First-principles data

According to DFT (r2SCAN), Nb3V2Si3 in Cmcm (spin-restricted) has an average volume per atom of 14.7 Å3/atom. At the DFT (r2SCAN) level, KCuMnSe2 in I-4m2 shows a calculated electronic band gap of 1.79 eV. At the DFT-PBEsol level, CaMg2As2 in P-3m1 shows a cell parameter a of 4.338 Å, a lattice parameter c of 7.041 Å, a D_calc of 3.451 g/cm^3 and an average distance from each atom to its closest neighbor of 2.722 Å. In experiments on it, a = 4.34, c = 7.13 Å (CaAl2Si2 type, trigonal, literature diffraction) and the density is 3.4 g/cm³ (Al2CaSi2 type, X-ray density). According to HSEsol, tetragonal CsAuCl3 perovskite has a calculated electronic band gap of 1.55 eV. According to DFT-PBE, Tm2YbMg in Fm-3m has a bulk modulus B of 38 GPa. At the DFT (r2SCAN) level, NaNbMoO6 in R3 shows a D_calc of 4.44 g/cm^3, a ΔE vs. competing phases of 51 meV/atom and an E_coh per atom of 5.78 eV atom⁻¹. According to DFT-PBE, Cu3AgI4 in P-43m has a Hill-averaged shear modulus GH of 11.18 GPa, an E_VRH of 30.27 GPa, an energy of mixing ΔE_mix (reference states: CuI and AgI, both in space group F-43m) of 9.407 meV/atom, a Poisson's ratio (Voigt–Reuss–Hill average) of 0.354, an isotropic aggregate VP of 3.000 km/s and a polycrystalline transverse sound velocity of 1.425 km/s. At the DFT (r2SCAN) level, NaYO2 in R-3m shows a static dielectric constant for point-charge screening of 13.1. According to DFT-PBEsol, 3R-CaSi2 has a ρ(300 K) of 34.9 μΩ-cm. In experiments on CaSi2 (R-3m), the resistivity is 33.2 μΩ cm (3-layer polytype, polycrystal, 273 K). According to SevenNet-0+D3(BJ) (machine-learned potential), Na2TaNbO6 in R3 (+3% isotropic strain within the (0001) plane) has a lowest zone-center optical phonon frequency (negative if imaginary) of 23.83 cm-1. According to r2SCAN+rVV10, HfAs2O6F2 in P-3 has a calculated lowest direct bandgap of 5.28 eV. At the DFT (r2SCAN) level, Ca6YIr2 in C2/c shows a D_calc of 4.26 g/cm^3, a ΔE vs. competing phases of -6 meV/atom, an E_coh per atom of 3.80 eV atom⁻¹ and an electronic DOS g(EF) of 0.56 per eV per atom. At the DFT-PBEsol level, TaSi3C4 in P3m1 shows a lowest zone-center optical phonon frequency (negative if imaginary) of 83.02 cm-1. At the DFT-PBEsol level, SrCd2As2 in P-3m1 (remark: without LO-TO splitting) shows a highest-frequency Γ mode without LO–TO splitting of 169 cm-1. According to DFT-PBEsol, YNiSb in F-43m (P = 1 GPa) has a cell parameter a of 6.251 Å, a D_calc of 7.325 g/cm^3, an average distance from each atom to its closest neighbor of 2.707 Å, a shortest Ni–X distance (X in the first shell) of 2.707 Å, a largest Ni–ligand distance in the first coordination shell of 2.707 Å and a volumetric change of -0.939 %. As measured, YNiSb (F-43m) at ambient pressure has a = 6.312 Å (diffraction). At the DFT-PBEsol level, Ca3Pt2AuAs3 in P-6m2 shows a D_calc of 8.10 g/cm^3 and an electronic DOS g(EF) of 0.50 per eV per atom.